{"formula": "LiV₂O₄ spinel", "case": "j: 0.3, double counting: following, kelvin: 600", "xc": "PBEsol+DMFT at 600 K with J = 0.3 eV, paramagnetic", "paramagnetic DMFT band gap [eV]": 0.0, "mass renormalisation factor within DMFT": 3.2, "electronic specific heat coefficient γ per formula unit from dynamical mean-field theory [mJ/(mol K²)]": 115.5, "largest screened local moment along one axis from paramagnetic DMFT [μ_B]": 1.0, "largest instantaneous local magnetic moment along one axis from DMFT [μ_B]": 1.64, "lab value": "LiV2O4 (spinel, Fd-3m): Sommerfeld coefficient = 420 mJ/(mol K²) (low-temperature heavy-fermion state)"}
{"formula": "ThCr2Si2-type KNi₂Se₂", "sg": "#139", "case": "double counting: fixed, kelvin: 600", "xc": "PBEsol+DMFT at 600 K with a fixed double counting, paramagnetic", "paramagnetic DMFT band gap [eV]": 0.0, "mass renormalisation factor within DMFT": 1.9, "electronic specific heat coefficient γ per formula unit from dynamical mean-field theory [mJ/(mol K²)]": 27.2, "largest screened local moment along one axis from paramagnetic DMFT [μ_B]": 0.3, "largest instantaneous local magnetic moment along one axis from DMFT [μ_B]": 1.07, "lab value": "KNi2Se2 (I4/mmm): band gap = 0 eV (metallic, no gap), Sommerfeld coefficient = 44 mJ/(mol K²) (with a mass enhanced only at low temperatures, from 2 to 10 K, by heat capacity, on a powder)"}
{"formula": "cubic LaNiO₃", "case": "j: 0.47, double counting: following, kelvin: 600", "xc": "PBEsol+DMFT at 600 K with J = 0.47 eV, paramagnetic", "paramagnetic DMFT band gap [eV]": 0.0, "mass renormalisation factor within DMFT": 1.8, "electronic specific heat coefficient γ per formula unit from dynamical mean-field theory [mJ/(mol K²)]": 5.5, "largest screened local moment along one axis from paramagnetic DMFT [μ_B]": 0.3, "largest instantaneous local magnetic moment along one axis from DMFT [μ_B]": 1.21, "lab value": "LaNiO3 (R-3c): band gap = 0 eV (a metal, no gap), Sommerfeld coefficient = 11.7 mJ/(mol K²) (on a single crystal)"}
{"formula": "ThCr2Si2-type BaCo2As2", "sg": "I4/mmm", "case": "double counting: fixed, kelvin: 600", "xc": "PBEsol+DMFT at 600 K with a fixed double counting, paramagnetic", "paramagnetic DMFT band gap [eV]": 0.0, "mass renormalisation factor within DMFT": 1.5, "electronic specific heat coefficient γ per formula unit from dynamical mean-field theory [mJ/(mol K²)]": 26.4, "largest screened local moment along one axis from paramagnetic DMFT [μ_B]": 0.3, "largest instantaneous local magnetic moment along one axis from DMFT [μ_B]": 1.46, "lab value": "BaCo2As2 (I4/mmm): band gap = 0 eV (a metal, no gap), Sommerfeld coefficient = 44.4 mJ/(mol K²) (below 10 K, by relaxation calorimetry, on a single crystal)"}